Q: What does DFT (PBE) give for InAlO₃ (R3c)?
A: The bulk modulus is 168 GPa.

Task: estimate the DFT (PBEsol) result for Pb₂ZnSe₂Te (I4/mmm).
Answer: bulk modulus 52 GPa

Task: estimate the r2SCAN+rVV10 result for Sr2CoO2Br2 (I4/mmm).
Answer: bulk modulus 51 GPa

Q: What does DFT (PBEsol) give for c-boron nitride (-3% axial strain in the [110] direction)?
A: The bulk modulus is 419 GPa.
Experiment gives unstrained BN (zinc blende, F-43m) a bulk modulus of 400 GPa (300 K).

Q: What does r2SCAN meta-GGA give for β-VO(PO4) (Pnma)?
A: The bulk modulus is 51 GPa.

Task: estimate the PET-OMAD-S (machine-learned potential) result for Mo₂AsB (P-6m2).
Answer: bulk modulus 222 GPa

Q: What does DFT (PBEsol) give for HfSiC₂ (P-4m2) ((001) in-plane biaxial strain of +1.5%)?
A: The bulk modulus is 165 GPa.

Task: estimate the DFT (PBEsol) result for gamma''-NbNi₃.
Answer: bulk modulus 233 GPa

Task: estimate the PET-OMat-S (machine-learned potential) result for HfNbCN (I41md).
Answer: bulk modulus 257 GPa

Task: estimate the PET-OMAD-S (machine-learned potential) result for Al₂SbP (P-4m2).
Answer: bulk modulus 65 GPa

Task: estimate the MACE-MPA-0 (machine-learned potential) result for Nb4VSi (P4/mcc).
Answer: bulk modulus 152 GPa

Q: What does PET-OMAD-S (machine-learned potential) give for Ti₂WCN₂ (Imm2)?
A: The bulk modulus is 282 GPa.

Q: What does PET-OMAD-S (machine-learned potential) give for chalcopyrite zinc tin arsenide?
A: The bulk modulus is 58 GPa.

Q: What does DFT (PBEsol) give for rock-salt sodium chloride (Fm-3m)?
A: The bulk modulus is 26 GPa.
As measured, it has a bulk modulus of 24 GPa (300 K).

Task: estimate the DFT (PBEsol) result for indium (I4/mmm) (external pressure of 2 GPa).
Answer: bulk modulus 55 GPa
When In (I4/mmm) at ambient pressure is measured, the bulk modulus is 41.1 GPa (300 K).

Task: estimate the r2SCAN+rVV10 result for K₂BaSnTe₄ (I-42m).
Answer: bulk modulus 20 GPa

Q: What does DFT (PBEsol) give for CaF2-type nickel disilicide?
A: The bulk modulus is 156 GPa.

Task: estimate the PET-OMAD-S (machine-learned potential) result for Be₄TeS₃ (P-43m).
Answer: bulk modulus 81 GPa

Task: estimate the DFT (PBEsol) result for GaAl2N3 (P3m1) (-3% biaxial strain in the (0001) plane).
Answer: bulk modulus 238 GPa

Q: What does PET-OMat-S (machine-learned potential) give for TiCoAg₂ (P4mm)?
A: The bulk modulus is 106 GPa.

Q: What does PET-OMAD-S (machine-learned potential) give for Be₃HgTe₄ (P-43m)?
A: The bulk modulus is 54 GPa.

Task: estimate the GFN1-xTB (tight binding) result for Ge3C (P-4m2).
Answer: bulk modulus 96 GPa

Q: What does r2SCAN meta-GGA give for CoAlSi (I4/mmm)?
A: The bulk modulus is 162 GPa.

Q: What does PET-OMat-S (machine-learned potential) give for TiGe₃C₄ (P3m1)?
A: The bulk modulus is 160 GPa.

Task: estimate the PET-OMAD-S (machine-learned potential) result for 2H-germanium.
Answer: bulk modulus 60 GPa
As measured, Ge (Fd-3m) has a bulk modulus of 77 GPa (experimental reference value).

Q: What does DFT (PBE) give for Ti₃Fe₃Si₂B (P-62m)?
A: The bulk modulus is 191 GPa.

Q: What does PET-OMAD-S (machine-learned potential) give for LaRu2P2 (I4/mmm)?
A: The bulk modulus is 110 GPa.
When it is measured, the bulk modulus is 105 GPa (ThCr2Si2-type tetragonal (uncollapsed), single crystal, high-pressure single-crystal x-ray diffraction).

Q: What does PET-MAD-S 1.6 (machine-learned potential) give for GaBP₂ (P-4m2)?
A: The bulk modulus is 117 GPa.

Q: What does r2SCAN meta-GGA give for Mo₂Be₃Si (P6₃/mmc)?
A: The bulk modulus is 220 GPa.

Q: What does GFN1-xTB (tight binding) give for SiGeC₆ (P-4m2) ((1,1) superlattice)?
A: The bulk modulus is 303 GPa.

Task: estimate the PET-OMat-S (machine-learned potential) result for V2CN (P-6m2).
Answer: bulk modulus 247 GPa

Q: What does PET-OMat-S (machine-learned potential) give for GaAlBiSb (P3m1) ((1,1) superlattice)?
A: The bulk modulus is 40 GPa.